First-principles data

1. Mg<sub>8</sub>Ga [I4/mmm, tetragonal]: DFT-r2SCAN energy above hull 35 meV/atom, cohesive energy 1.86 eV/atom, states at Fermi level 0.35 per eV per atom, unenhanced Sommerfeld coefficient 7.47 mJ/(mol K²), density 2.26 g/cm³
2. YPt3Al5 [Pnma]: DFT-r2SCAN energy above hull 0.0 meV/atom, cohesive energy 5.45 eV/atom, states at Fermi level 0.31 per eV per atom, unenhanced Sommerfeld coefficient 6.66 mJ/(mol K²), density 8.78 g/cm³, formation energy with spin-orbit coupling -1.098 eV/atom
3. Cs<sub>3</sub>Ru<sub>2</sub>As<sub>3</sub> [P2<sub>1</sub>/m, monoclinic]: r²SCAN+rVV10 energy above hull 0.0 meV/atom, cohesive energy 3.62 eV/atom, states at Fermi level 0.64 per eV per atom, unenhanced Sommerfeld coefficient 12.08 mJ/(mol K²), density 5.91 g/cm³
4. NiAuSn<sub>2</sub> [P-3m1, trigonal]: DFT-r2SCAN energy above hull 0.0 meV/atom, cohesive energy 3.85 eV/atom, states at Fermi level 0.47 per eV per atom, unenhanced Sommerfeld coefficient 4.44 mJ/(mol K²), density 10.48 g/cm³, formation energy with spin-orbit coupling -0.204 eV/atom
5. PaSc<sub>2</sub>Fe<sub>2</sub> [Immm, orthorhombic]: DFT-r2SCAN energy above hull 61 meV/atom, cohesive energy 4.79 eV/atom, states at Fermi level 0.56 per eV per atom, unenhanced Sommerfeld coefficient 6.60 mJ/(mol K²), density 8.01 g/cm³, formation energy with spin-orbit coupling -0.041 eV/atom
6. LaMg<sub>3</sub>Pd [P2<sub>1</sub>/m, monoclinic]: DFT-r2SCAN energy above hull 47 meV/atom, cohesive energy 3.03 eV/atom, states at Fermi level 0.46 per eV per atom, unenhanced Sommerfeld coefficient 5.45 mJ/(mol K²), density 4.43 g/cm³
7. Mg<sub>2</sub>PtSi [P6<sub>3</sub>/mmc, hexagonal]: DFT-r2SCAN energy above hull 0.0 meV/atom, cohesive energy 4.11 eV/atom, states at Fermi level 0.20 per eV per atom, unenhanced Sommerfeld coefficient 1.92 mJ/(mol K²), density 6.69 g/cm³, formation energy with spin-orbit coupling -0.657 eV/atom
8. UNi<sub>4</sub>In [F-43m, cubic]: DFT-r2SCAN energy above hull 1 meV/atom, cohesive energy 4.65 eV/atom, states at Fermi level 0.96 per eV per atom, unenhanced Sommerfeld coefficient 13.62 mJ/(mol K²), density 11.36 g/cm³, formation energy with spin-orbit coupling -0.265 eV/atom
9. ZnGaAl3 [P21/m]: DFT-r2SCAN energy above hull 94 meV/atom, cohesive energy 2.92 eV/atom, states at Fermi level 0.37 per eV per atom, unenhanced Sommerfeld coefficient 4.35 mJ/(mol K²), density 4.38 g/cm³
10. Ta2Mo3 [I4/mmm]: DFT-r2SCAN energy above hull 0.0 meV/atom, cohesive energy 6.76 eV/atom, states at Fermi level 0.55 per eV per atom, unenhanced Sommerfeld coefficient 6.50 mJ/(mol K²), density 13.13 g/cm³, formation energy with spin-orbit coupling -0.203 eV/atom
11. CePtAl [Pnma, orthorhombic]: DFT-r2SCAN energy above hull 0.0 meV/atom, cohesive energy 5.53 eV/atom, states at Fermi level 0.93 per eV per atom, unenhanced Sommerfeld coefficient 6.60 mJ/(mol K²), density 9.57 g/cm³, formation energy with spin-orbit coupling -1.105 eV/atom
12. Bi3Se4 [Cmmm]: r²SCAN+rVV10 energy above hull 89 meV/atom, cohesive energy 2.96 eV/atom, states at Fermi level 0.39 per eV per atom, unenhanced Sommerfeld coefficient 6.44 mJ/(mol K²), density 7.49 g/cm³, formation energy with spin-orbit coupling -0.272 eV/atom [experiment: Bi3Se4 (R-3m): formation enthalpy -204.5 kJ/mol (powder, 298 K, EMF of concentration cells)]